- Co3Ni [Pm-3m, #221]: r2SCAN 3d-projected local density of states at the Fermi level per eV per cobalt atom 0.65, 3d-projected local density of states at the Fermi level per eV per nickel atom 0.60
- Sr2Ag3GaSn4 [P-4m2]: r2SCAN absolute value of eQV_zz/h at the gallium nucleus 16.5 MHz, highest ν_NQR(Ga) 8.26 MHz
- TiZr2 [I4/mmm, #139]: RPA@r2SCAN formation energy 0.09 eV per atom
- AgZn3(CO3)4 [C2]: r2SCAN Ag phonon band center 112 cm⁻¹, Zn phonon band center 163 cm⁻¹, C phonon band center 993 cm⁻¹, O phonon band center 516 cm⁻¹
- PdNiAuIn2 [P3m1]: r2SCAN V/N 18.0 Å^3/atom
- La2CuO4 [Cmce], start: r²SCAN: G₀W₀@r2SCAN minimum spin-conserving direct band gap (r2SCAN+G0W0) 2.00 eV, exchange splitting of the conduction band minimum from G0W0 on top of r2SCAN 0.00 eV, spin splitting ΔE_VBM (G₀W₀/r²SCAN) 0.00 eV
- AuPt2Sc3 [P4/mmm, #123]: r2SCAN formation energy -1.18 eV per atom
- AgPS4Zn [Pna21, #33]: r2SCAN V/N 20.9 Å^3/atom; vs observed: volume 20.59 Å³/atom (diffraction)
- Sb4TeS5 [Pmc21]: r2SCAN+D4 computed E_gap 1.40 eV
- B2Co2N3Sc3 [I4/mmm, #139]: r2SCAN net magnetization 0.03 Bohr magnetons per atom
- La2AuP2O [C2/m]: r2SCAN V/N 21.2 Å^3/atom
- AsCd2P3Sn2 [C2, #5], Li_Cd defect: DD-RSH-CAM (0/1-) acceptor level above the valence band 0.02 eV, (0/1-) acceptor level below the conduction band 0.98 eV
- BaSbBr [P21/m]: r2SCAN+rVV10 real part of the dielectric function at 633 nm -1.4, ε″(633 nm) 15
- Cd2InNaO4 [I-42m, #121]: HSE06 computed E_gap 1.98 eV
- bowieite (dirhodium trisulfide): r2SCAN shifted to the HSE06 gap computed offset of the absorption onset above the band gap 0.43 eV, direct absorption onset at α = 10 μm⁻¹ 1.86 eV, 589 nm absorption coefficient due to k-conserving transitions 24 per μm, ideal solar cell efficiency for a 0.5 μm thick absorber with direct absorption only 22.4 %
- CaIn2Pd4Sn [R-3m, #166]: r2SCAN V/N 18.4 Å^3/atom